First-principles data

| Crystal | Symmetry | System | Functional | Remark | Result | experiment |
|---|---|---|---|---|---|---|
| Mn$_2$AlB$_2$ MAB phase | - | -2% strain applied along the [100] axis | r2SCAN+rVV10 | - | calculated band gap 0.00 eV | unstrained Mn2AlB2 (Cmmm): band gap = 0 eV (metallic, no gap) |
| tetragonal calcium molybdate (001) on tetragonal Zr$_3$GeO$_8$ (001) | - | - | r2SCAN+rVV10 | - | work of separation 2.16 J/m²; shortest distance across 2.21 Å; interface dipole -0.435 eV | - |
| Nb54O | P4/mmm | no spin | DFT-r2SCAN | - | volume 17.8 Å³/atom | - |
| monoclinic ordered Al$_{0.5}$Sc$_{0.5}$N | C2/m | (100)-plane biaxial strain: -1.5% | DFT-r2SCAN | - | lattice constant a 15.80 Å; lattice constant b 2.987 Å; lattice constant c 5.207 Å; density 4.279 g/cm³; mean distance to the nearest neighbour 2.091 Å; shortest distance from Al to its first shell of neighbours 2.030 Å | - |
| rhombohedral La-Zn-Al compound La$_4$Zn$_2$Al | R$\bar{3}$m | - | DFT-r2SCAN | - | plasma frequency 2.08 eV; rms Fermi velocity 2.63 ×10⁵ m/s; resistivity times mean free path 32.9 ×10⁻¹⁶ Ω m²; lowest plasma frequency 1.83 eV; highest plasma frequency 2.19 eV; resistivity times mean free path along best axis 29.6 ×10⁻¹⁶ Ω m² | - |
| P6222 TaGe2(10-11) on P6222 NbGe2(10-11) | - | - | r2SCAN+rVV10 | - | work of separation 3.63 J/m²; shortest distance across 2.65 Å; contact potential 0.445 eV | - |
| tetragonal B$_2$NP | P$\bar{4}$m2 | (110)-plane biaxial strain: -1.2% | DFT-r2SCAN | without LO-TO splitting | highest zone-center phonon 1005 cm-1 | - |
| orthorhombic Zr-In-Al compound Zr$_6$In$_5$Al | Immm | - | DFT-r2SCAN | - | resistivity times mean free path along worst axis 21.6 ×10⁻¹⁶ Ω m² | - |
| triclinic Cd$_2$B$_2$O$_5$ | P$\bar{1}$ | beryllium-for-boron substitution, Wyckoff position 2i (0.32, 0.87, 0.18), at the chemical potential limit that most favours the defect | r2SCAN with HSE06 band edges | - | formation energy with Fermi level at valence band top (charge +1) 1.39 eV; formation energy with Fermi level at valence band top (charge 0) 2.02 eV; formation energy with Fermi level at valence band top (charge -1) 3.51 eV | - |
| rhombohedral CaZnAsI | R$\bar{3}$m | applied [1$\bar{1}$00]–[0001] shear of +5.4% | r2SCANh | - | calculated band gap 1.63 eV | - |
| rhombohedral La-Co-Ga compound La$_2$Co$_5$Ga$_2$ | R$\bar{3}$m | - | DFT-r2SCAN | - | bulk modulus 99 GPa | - |
| hexagonal barium magnesium chloride Ba$_2$MgCl$_6$ | P$\bar{6}$2m | - | DFT-PBEsol | - | static dielectric constant 18.3 | - |
| tetragonal yttrium osmium silicide YOs$_4$Si$_2$ | P4$_2$/mnm | - | DFT-r2SCAN | - | magnetic moment 0.00 μB/atom | - |
| SrSnF6 | Fm-3m | (110) surface, ending in 2 F over SrSnF2 | DFT-r2SCAN | - | surface energy 0.56 J/m2 | - |
| orthorhombic Ba$_2$NbO$_3$N | Cmcm | - | DFT-r2SCAN | - | bulk modulus 113 GPa | - |
| hexagonal Ca-Y-Mg compound CaY$_2$Mg$_6$ | P6/mmm | - | DFT-r2SCAN | - | field gradient Vzz (Mg) 1.34 ×10²¹ V/m²; field gradient's asymmetry (Mg) 0.63; quadrupole coupling size (Mg) 6.46 MHz; highest NQR line (Mg) 1.81 MHz | - |